Calculated properties

Calculations on MgZnSe2 (Pca2_1, No. 29) ((2+2) SL) with PET-OMat-S (machine-learned potential) yield a K0 of 49 GPa.

With r2SCAN+rVV10, we obtain for Tl2InNbTe4 (I-42m, No. 121) a K0 of 22 GPa.

Calculations on ilmenite-type sodium niobate (R-3, No. 148) with r2SCAN+rVV10 yield a K0 of 92 GPa. When NaNbO3 (Pbcm) is measured, the bulk modulus is 157.5 GPa (298 K).

Calculations on AuBaAs (P-6m2, No. 187) with SevenNet-0 (machine-learned potential) yield a K0 of 47 GPa.

With PET-OMAD-S (machine-learned potential), we obtain for PdAuSnSb (P3m1, No. 156) a K0 of 99 GPa.

With DFT-PBEsol, we obtain for Al4P3As (R3m, No. 160) a K0 of 83 GPa.

Calculations on NaCdSb (Pnma, No. 62) with DFT (r2SCAN) yield a K0 of 36 GPa.

Calculations on rock-salt potassium chloride (Fm-3m, No. 225) (under an applied pressure of 4 GPa) with PET-OMAD-S (machine-learned potential) yield a K0 of 37 GPa. In experiments on KCl (cubic, Fm-3m) at ambient pressure, the bulk modulus is 18 GPa (polycrystal, 293 K).

Calculations on Pb2CdTe3 (P-3m1) with DFT-PBEsol yield a K0 of 48 GPa.

With DFT (LDA), we obtain for CsYTe2 (R-3m) a K0 of 33 GPa.

With DFT-PBEsol, we obtain for AlGaP2 (R3m) a K0 of 86 GPa.

With PET-OMAD-S (machine-learned potential), we obtain for Cs2HgO2 (I4/mmm, No. 139) a K0 of 24 GPa.

Calculations on CsCl-type ZrOs with AM05 yield a K0 of 228 GPa.

With DFT-PBEsol, we obtain for rock-salt lithium fluoride (under an applied pressure of 20 GPa) a K0 of 153 GPa. Experiment gives LiF (B1 (rock salt), Fm-3m) at ambient pressure a bulk modulus of 64.3 GPa (ultrasonic measurement).

With r2SCAN+rVV10, we obtain for PbF2 (Fm-3m) a K0 of 81 GPa. In experiments on it, the bulk modulus is 63 GPa (at 296 K, from adiabatic elastic data).

With DFT-PBEsol, we obtain for B2 WMo a K0 of 305 GPa.

Calculations on MgPb3Se4 (Pm-3m, No. 221) with DFT (LDA) yield a K0 of 60 GPa.

With MACE-MPA-0 (machine-learned potential), we obtain for NiPtGeSi (Pmn2_1, No. 31) a K0 of 144 GPa.

With PET-OMAD-S (machine-learned potential), we obtain for diamond (carbon) a K0 of 424 GPa. In the lab, it shows a bulk modulus of 442 GPa (cubic, 298 K).

With DFT-PBE, we obtain for PrIr2B2 (Fddd, No. 70) a K0 of 191 GPa.

Calculations on NiZnGe (I4/mmm, No. 139) with DFT (r2SCAN) yield a K0 of 121 GPa.

Calculations on KBaRh4As4 (Cmmm) with DFT (r2SCAN) yield a K0 of 69 GPa.

Calculations on WCoSi (Pnma) (no spin) with DFT (r2SCAN) yield a K0 of 283 GPa.

With DFT (r2SCAN), we obtain for LaRhIn2 (Cmcm, No. 63) a K0 of 81 GPa.

With PET-OMat-S (machine-learned potential), we obtain for GaInBP3 (P3m1, No. 156) a K0 of 80 GPa.

With DFT-PBEsol, we obtain for 2H-aluminum nitride a K0 of 202 GPa. In the lab, it shows a bulk modulus of 201 GPa (ceramic, hot pressed, 1% porosity).

With GFN1-xTB (tight binding), we obtain for NbTi3N4 (Cmmm, No. 65) a K0 of 241 GPa.

Calculations on Mg3PbSe4 (Pm-3m, No. 221) with DFT-PBEsol yield a K0 of 60 GPa.

Calculations on Ni3InN (Pm-3m) with DFT-PBEsol yield a K0 of 210 GPa.

Calculations on BaH2 (barium hydride) (Fm-3m, No. 225) with PET-OMAD-S (machine-learned potential) yield a K0 of 31 GPa.

Calculations on TcIrAl2 (Fm-3m, No. 225) with DFT (r2SCAN) yield a K0 of 230 GPa.

Calculations on α-aluminum hydride (under an applied pressure of 6 GPa) with DFT-PBEsol yield a K0 of 66 GPa. Experimentally, AlH3 (R-3c) at ambient pressure has a bulk modulus of 47.9 GPa (298 K, DAC XRD compression).